r2SCAN+D3(BJ) run on GeBi6Te10 (R-3m), -3.6% biaxial strain in the (0001) plane finished: unit-cell parameter a = 4.209 Å, c lattice constant = 108.8 Å, theoretical density = 7.766 g cm⁻³, mean nearest-neighbour (NN) spacing = 3.034 Å, shortest Bi nearest-neighbour distance = 3.022 Å, first-shell Bi bond distance (max.) = 3.242 Å; vs observed: unstrained GeBi6Te10 (trigonal, R-3m): a = 4.351, c = 101.874 Å (92 K), density = 7.769 g/cm³ (calculated from lattice parameters)
r²SCAN run on CoPd3 (P6_3/mmc, No. 194) finished: unit-cell parameter a = 5.423 Å, c lattice constant = 4.465 Å, theoretical density = 11.04 g cm⁻³, mean nearest-neighbour (NN) spacing = 2.680 Å
r²SCAN run on In3AuCa3Ge2 (P31m, No. 157) finished: unit-cell parameter a = 7.374 Å, c lattice constant = 4.493 Å
HSE06 run on ThLaN2I (P2_1/m, No. 11) finished: unit-cell parameter a = 7.559 Å, unit-cell parameter b = 4.292 Å, c lattice constant = 8.324 Å, theoretical density = 6.714 g cm⁻³, mean nearest-neighbour (NN) spacing = 2.551 Å, conventional-cell β = 105.6 °
r2SCAN+D3(BJ) run on h-W2N3, under 1.5 GPa finished: unit-cell parameter a = 2.884 Å, c lattice constant = 15.20 Å, theoretical density = 12.43 g cm⁻³, mean nearest-neighbour (NN) spacing = 2.042 Å, shortest W nearest-neighbour distance = 2.000 Å, first-shell W bond distance (max.) = 2.212 Å; vs observed: W2N3 (P63/mmc) at ambient pressure: a = 2.89, c = 15.286 Å
GGA-PBEsol run on GaMnPd2 (Fm-3m, No. 225) finished: unit-cell parameter a = 6.097 Å, theoretical density = 9.889 g cm⁻³, mean nearest-neighbour (NN) spacing = 2.640 Å, shortest Mn nearest-neighbour distance = 2.640 Å, first-shell Mn bond distance (max.) = 2.640 Å; vs observed: a = 6.164 Å (130 K, powder X-ray diffraction)
HSE06 run on NaCuBrI (P3m1) finished: unit-cell parameter a = 4.449 Å, c lattice constant = 7.434 Å, theoretical density = 3.822 g cm⁻³, mean nearest-neighbour (NN) spacing = 2.620 Å, Br–neighbour distance averaged over the 4 closest atoms = 2.708 Å
GGA-PBEsol run on NaOsO3 (Pnma) finished: unit-cell parameter a = 5.364 Å, unit-cell parameter b = 7.544 Å, c lattice constant = 5.312 Å; vs observed: a = 5.384, b = 7.58, c = 5.328 Å (synchrotron powder XRD, on the paper's own axes)
r²SCAN run on Ni2Ti13 (P-1, No. 2) finished: unit-cell parameter a = 5.369 Å, unit-cell parameter b = 7.058 Å, c lattice constant = 7.111 Å, theoretical density = 5.063 g cm⁻³, mean nearest-neighbour (NN) spacing = 2.576 Å, shortest interatomic contact = 2.452 Å
GGA-PBEsol run on InCuAu3 (P2_1/c, No. 14) finished: unit-cell parameter a = 7.255 Å, unit-cell parameter b = 5.563 Å, c lattice constant = 8.699 Å, theoretical density = 15.24 g cm⁻³, mean nearest-neighbour (NN) spacing = 2.668 Å, conventional-cell β = 107.3 °
r²SCAN run on InPd6Sb (P4/mmm, No. 123) finished: unit-cell parameter a = 5.673 Å, c lattice constant = 4.003 Å, theoretical density = 11.28 g cm⁻³, mean nearest-neighbour (NN) spacing = 2.832 Å
r²SCAN run on GaAgSe2 (P-4m2, No. 115) finished: unit-cell parameter a = 3.954 Å, c lattice constant = 6.354 Å, theoretical density = 5.610 g cm⁻³, mean nearest-neighbour (NN) spacing = 2.488 Å; vs observed: GaAgSe2 (I-42d): density = 5.71 g/cm³ (single crystal)